The electron affinity of tungsten is 79 kJ/mol.

Zirconium's electron affinity is 42 kJ/mol.

In the gas phase, bismuth has an electron affinity of 91 kJ/mol as a free atom.

The measured electron affinity of copper is 119 kJ/mol.

Tables give the electron affinity of lanthanum as 54 kJ/mol.

The element gold has an electron affinity of 223 kJ/mol.

Terbium has an electron affinity of 13 kJ/mol.

The measured electron affinity of praseodymium is 11 kJ/mol.

Cesium has an electron affinity of 46 kJ/mol.

What is the electron affinity of beryllium? It is zero or negative, since the atom doesn't bind an extra electron.